We ran HSE on TiCoCuZn (F-43m) and found that its bulk modulus is 134 GPa.
When TmPdIn (P-62m) is calculated with r²SCAN, the bulk modulus is 100 GPa.
When MgTi4Co5 (R-3m) is calculated with GGA-PBEsol, the bulk modulus is 166 GPa.
When Pb2Hg4Se3S3 (P1) is calculated with GGA-PBEsol (remark: doubtful: it relaxed to a cell whose proportions differ from the given one's by over 8%), the bulk modulus is 26 GPa.
When CrAlB (Cmcm) is calculated with r²SCAN, the bulk modulus is 206 GPa.
We ran PET-OMAD-S (machine-learned potential) on Rb3KMg2Pb2 (Pm) and found that its bulk modulus is 10 GPa.
When CuNiGaS3 (C222_1) is calculated with r²SCAN, the bulk modulus is 82 GPa.
We ran r²SCAN+rVV10 on In3AlN4 (Cm) and found that its bulk modulus is 157 GPa.
When YSc2Ag3 (P4/mmm) is calculated with r²SCAN, the bulk modulus is 83 GPa.
When Ce2NCl2F (Ibam) is calculated with r²SCAN+U, the bulk modulus is 68 GPa.
When Ti3Pt3Zn2 (Immm) is calculated with r²SCAN, the bulk modulus is 181 GPa.
We ran PET-OMat-S (machine-learned potential) on PdAu5Ga2Bi2 (P3m1) (remark: doubtful: it relaxed to a cell whose proportions differ from the given one's by over 8%) and found that its bulk modulus is 64 GPa.
When YZrGe (P4/nmm) is calculated with r²SCAN, the bulk modulus is 87 GPa.
We ran r²SCAN+U on wolframite-type MnMoO4 and found that its bulk modulus is 129 GPa.
When La2RhCuAs2O2 (P-4m2) is calculated with r²SCAN, the bulk modulus is 92 GPa.
We ran r²SCAN on Re6MnB3 (P6_3mc) and found that its bulk modulus is 339 GPa.
When La2CoPdO6 (P2_1/c) is calculated with r²SCAN+U, the bulk modulus is 162 GPa.
We ran r²SCAN+U on β-VO(SO4) and found that its bulk modulus is 63 GPa.
We ran r²SCAN+rVV10 on C24H28B2CaN16O2 (P-1) and found that its bulk modulus is 14 GPa.
In the lab, Be2SiO4 (R-3) shows a bulk modulus of 212.8 GPa (isotropic average of measured elastic constants). When phenakite (Be2SiO4) is calculated with HSE, the bulk modulus is 191 GPa.
We ran r²SCAN on TaFePd6 (P4/mmm) and found that its bulk modulus is 200 GPa.
When SrCa3Si2 (Pmc2_1) is calculated with r²SCAN, the bulk modulus is 38 GPa.
We ran r²SCAN on Al2W3O12 (Pbcn) and found that its bulk modulus is 54 GPa.
We ran r²SCAN+rVV10 on NaGeVO5 (P2_1/c) and found that its bulk modulus is 81 GPa.